* ordered Cd0.5Zn0.5S (P3m1, #156): r2SCAN electron Frohlich coupling 0.564, electron polaron binding 22 meV, electron polaron mass 0.20 m_e, hole Frohlich coupling 1.27, hole polaron binding 50 meV, hole polaron mass 1.4 m_e
* wurtzite AlN (P63mc), Na on Al's site: HSE06 emission width at 300 K (electron capture at charge -1) 0.62 eV
* Pt7Rh4Mo (P-1, #2): r2SCAN states at the Fermi level 1.28 per eV per atom
* ordered Sc0.5In0.25Al0.25N (P4mm, #99): PET-MAD-S 1.6 (machine-learned potential) volume 11.0 Å³/atom
* LaNi6Ge4 (P-6m2): r2SCAN unscreened plasma energy of free electrons 3.23 eV, least unscreened plasma energy over polarisations 2.86 eV, lowest plasmon 16.15 eV, plasmonic quality −ε1/ε2 at 633 nm 0.04, sunlight absorbed by an opaque piece 45 %, daylight through a 10 nm film 30 %
* ScCuBi2S5 (Cmc2_1, #36): r2SCAN volume 23.0 Å³/atom
* Zr4PrLa3O14 (R-3m, #166): r2SCAN mean Bader charge (La) 2.17 e, mean Bader charge (Pr) 2.25 e, mean Bader charge (Zr) 2.68 e, mean Bader charge (O) -1.39 e
* CaLa4Si3O13 (P63): r2SCAN net moment 0.00 μB/atom
* CdMg2CaTe3Se (P1, #1): r2SCAN (remark: doubtful) hole mass (harmonic mean over directions) 0.575 m_e
* 2L-CoBr2: r2SCAN+rVV10 (remark: this method failed a lab check: normal stiffness) normal stiffness 44.3 GPa/nm
* BiCeNa2Se4 (P2/m, #10): r2SCAN+rVV10 hole mass (along b) 25 m_e
* paracelsian-type Ga2SrSi2O8, point defect N_{O}, Wyckoff position 4e at (0.27, 0.64, 0.01): r2SCAN with HSE06 band edges unpaired electrons (charge +2) 1, unpaired electrons (charge +1) 0.00, unpaired electrons (charge 0) 1, unpaired electrons (charge -1) 0.00
* GaCu2LaSi (I4mm, #107): r2SCAN resistivity times mean free path along worst axis 14.0 ×10⁻¹⁶ Ω m²
* K3Li2F6 (Fmmm): r2SCAN energy of formation -2.74 eV/atom
* Li2CoBr4 (P2/m): HSE06 computed least direct gap 3.80 eV
* Sr2HfS4 (Pbam): HSE06 computed band gap 2.43 eV
* In5PdS8 (F-43m, #216): r2SCAN density 4.94 g/cm³
* Ni2TaB4 (Immm, #71): PBEsol energy of formation -0.49 eV/atom
* Ga10NiPr3 (Pmmm, #47): r2SCAN unscreened plasma energy of free electrons 3.58 eV, least unscreened plasma energy over polarisations 2.12 eV, lowest plasmon 14.02 eV, sunlight absorbed by an opaque piece 43 %, daylight through a 10 nm film 19 %, width of hyperbolic range 0.00 eV
* SrSbF7 (P-1, #2): r2SCAN isochoric specific heat at 298 K 0.544 J/(g K)
* RhPdMnSe4 (Cm, #8): r2SCAN electrons per atom (filled shells, Mn 3d) 5.4, band centre from the Fermi level (filled shells, Mn 3d) -3.60 eV, electrons per atom (filled shells, Pd 4d) 8.9, band centre from the Fermi level (filled shells, Pd 4d) -3.72 eV, electrons per atom (filled shells, Rh 4d) 8.0, band centre from the Fermi level (filled shells, Rh 4d) -3.04 eV
* Sc3Sb2Te (P63/mmc): PBEsol + SOC highest phonon energy 30 meV
* CrPbTl2Cl6 (P-1, #2): r2SCAN+U+rVV10 energy of formation -1.26 eV/atom
* NaBaPO4 (P3m1): r2SCAN shifted to the HSE06 gap refractive index at 589 nm (across c) 1.67, refractive index at 589 nm (along c) 1.69
* P-1 Fe3Al2Si3(001) on R-3m CaGa2As2(11-20): r2SCAN+rVV10 work of separation 2.13 J/m², shortest distance across 2.35 Å, interface dipole 0.70 eV
* PbxRh1−xO2 (x = 0.25) (P4_2/mnm, #136), configurationally random alloy: r2SCAN mixing energy 57.2 meV/atom, interaction parameter 0.916 eV per shared site, net spin moment 0.24 μB/atom, density 7.90 g/cm³, volume above Vegard's law 0.2 %
* In2Ra2O5 (Ima2, #46), substitutional vanadium on the indium site, 4b site (0.25, 0.56, 0.02): r2SCAN with HSE06 band edges (remark: further charges may be stable) transition level above valence band (+2/+1) 1.56 eV
* VCoSi (F-43m): r2SCAN lowest optical phonon at the zone centre (negative if imaginary) 306.7 cm⁻¹, mean lattice thermal conductivity at 300 K 61.76 W/(m K), mean lattice thermal conductivity at 300 K with a single isotope of each element 62.73 W/(m K)
* NiCo2 (I4_1/amd, #141): PBEsol volume 10.4 Å³/atom
* Si14.5Sc10.8Al9.6Y2.2O62.9 glass: a learned potential density 3.012 g/cm³, number density 77.041 atoms/nm³, mean coordination of the cations 4.741
* BaBiO2I (Cmcm): r2SCAN volume 25.6 Å³/atom; vs expt.: volume = 24.69 Å³/atom (diffraction)
* TiCu2Cs2Se4 (P4_2/mcm, #132), calculated at 300 K: r2SCAN+rVV10 frequency below which heat is carried in 100 nm grains (50%) 44 cm-1, frequency below which heat is carried in 100 nm grains (90%) 95 cm-1